Crystal, Symmetry, Theory, Average volume per atom [Å³/atom], experiment
HfNb₂C₂, Immm, DFT-r2SCAN, 13.9, -
Li₅Mn₂CrTi₂O₁₀, C2/m, r²SCAN+U, 9.6, -
cubic CoSe₂, Pa3̄, DFT-PBEsol, 15.7, volume = 16.76 Å³/atom (diffraction)
HfZr4S10, C2/m, r²SCAN+rVV10, 22.8, -
La3Ir7Ga2, R-3m, DFT-r2SCAN, 18.3, -
InGa5As6, P31m, GFN1-xTB (tight binding), 24.2, -
Rb₃Sc₂F₉, R3̄c, DFT-r2SCAN, 16.7, -
KYSe₂, R3̄m, r²SCAN+rVV10, 28.5, -